Calculated properties

Nb2AlC (space group P6_3/mmc), in the Nb2SC lattice | DFT-PBEsol | ab-plane electron-phonon resistivity at 300 K: 16.19 μΩ cm | ρ_ph(300 K) along c: 17.77 μΩ cm | e-ph coupling constant: 0.284 | electron mean free path λ (300 K): 9.328 nm [experimental value: unstrained Nb2AlC (P63/mmc): resistivity 29 μΩ cm (300 K), resistivity 39 μΩ cm (295 K)]
cubic BAs (space group F-43m), +1.6% biaxial strain in the (111) plane | DFT-PBEsol | conduction-band effective mass: 0.30 m_0